We ran GGA-PBEsol on Hf3Fe2Ni (space group P4/mmm) and found that its average volume per atom is 15 Å³ per atom.

When La4AlGa3O12 (space group P-1) is calculated with r²SCAN, the average volume per atom is 12 Å³ per atom.

When Sr2CaSi6 (space group P6/mmm) is calculated with r²SCAN, the average volume per atom is 22 Å³ per atom.

When Ba2Sr3V3O13 (space group P-3) is calculated with r2SCAN+U, the average volume per atom is 16 Å³ per atom.

We ran r²SCAN on GaNa3S3 (space group P21/c) and found that its average volume per atom is 22 Å³ per atom.

When unstrained CuSr2O2Cl2 (I4/mmm) is measured, the volume is 17.63 Å³/atom (diffraction). We ran LDA on CuSr2O2Cl2 (space group I4/mmm) (uniaxially strained by +3% along [110]) and found that its average volume per atom is 17 Å³ per atom.

When Na3AcBi2Se6 (space group C2/m) is calculated with r2SCAN+rVV10, the average volume per atom is 28 Å³ per atom.

When ZnAg2GeTe2Se2 (space group C2) is calculated with r2SCAN+rVV10, the average volume per atom is 27 Å³ per atom.

We ran r²SCAN on Th4YS5 (space group I4/m) and found that its average volume per atom is 23 Å³ per atom.

When SnCa6O8 (space group Fm-3m) is calculated with GGA-PBEsol, the average volume per atom is 14 Å³ per atom.

We ran PET-MAD-S 1.6 (machine-learned potential) on Zn4HgMg3Se8 (space group P3m1) (biaxially strained by -3% in the (0001) plane) and found that its average volume per atom is 24 Å³ per atom.

We ran GGA-PBEsol on Ag4Y3LaO4 (space group I4mm) (biaxially strained by +2% in the (100) plane) and found that its average volume per atom is 19 Å³ per atom.

We ran r²SCAN on Sn3Nb2Sc4N3 (space group C2/c) and found that its average volume per atom is 16 Å³ per atom.

When Fe2Ti3Zr6Hf3Se4 (space group P31m) (at p = 6 GPa) is calculated with CHGNet 0.3.0 (machine-learned potential), the average volume per atom is 18 Å³ per atom.

When Ta2ZrB6 (space group P6/mmm) is calculated with r²SCAN, the average volume per atom is 9 Å³ per atom.

When VCu2KS4 (space group Ama2) is calculated with r2SCAN+rVV10, the average volume per atom is 21 Å³ per atom.